Computed values

Task: estimate the hybrid DFT (HSE06) result for monoclinic FrBaNbS4 (P21/m, monoclinic).
Answer: computed band gap 3.19 eV

Task: estimate the DFT (r2SCAN) result for tetragonal NiCu3Al (I4mm, tetragonal) (under 7.5 GPa).
Answer: computed band gap 0.00 eV

Task: estimate the hybrid DFT (HSE06) result for Cu8SiS6 (Pmn21).
Answer: computed band gap 1.99 eV
Experiment gives Cu8SiS6 (phase matching PDF 00-039-1198, Pmn21) a band gap of 1.84 eV (film, photoluminescence).

Task: estimate the DFT (LDA) result for PtPdTe3S (P3m1).
Answer: computed band gap 0.00 eV

Q: What does r2SCANh give for tetragonal MgFe3Cr8O16 (P-4m2, tetragonal)?
A: The computed band gap is 1.95 eV.

Q: What does DFT (r2SCAN) give for ZrRu2O6 (P63/mcm)?
A: The computed band gap is 0.38 eV.

Task: estimate the hybrid DFT (HSE06) result for trigonal Ba2MgF6 (P-3m1, trigonal).
Answer: computed band gap 9.57 eV

Q: What does hybrid DFT (HSE06) give for orthorhombic BNH2Br2 (Cmc21, orthorhombic)?
A: The computed band gap is 6.08 eV.

Q: What does AM05+SOC give for tetragonal W3Mo5 (P4/mmm, tetragonal)?
A: The computed band gap is 0.00 eV.

Q: What does DFT (r2SCAN) give for TiNiIr (P63/mmc)?
A: The computed band gap is 0.00 eV.

Task: estimate the hybrid DFT (HSE06) result for the (110) surface of Au7Ag2In2 (C2/m) (12.4 Å film).
Answer: computed band gap 0.00 eV

Task: estimate the DFT (r2SCAN) result for orthorhombic MnFeRu2 (Ama2, orthorhombic).
Answer: computed band gap 0.00 eV

Task: estimate the DFT (r2SCAN) result for YSc2Ga9 (P4/mmm).
Answer: computed band gap 0.00 eV

Q: What does hybrid DFT (HSE06) give for rhombohedral ZnInSbTe (R3m, rhombohedral) (same cell size and shape as ZnInAsTe)?
A: The computed band gap is 1.35 eV.

Q: What does hybrid DFT (HSE06) give for trigonal Pu2AsON (P3m1, trigonal)?
A: The computed band gap is 0.00 eV.

Q: What does hybrid DFT (HSE06) give for Pb3CdTe4 (C2/m)?
A: The computed band gap is 0.78 eV.